Calculated properties

LiCaGa (#62) by r2SCAN -> volume 22.0 Å³ per atom
rock-salt SnSb (Fm-3m) by RPBE -> volume 30.8 Å³ per atom [experimental value: volume 28.79 Å³/atom (diffraction)]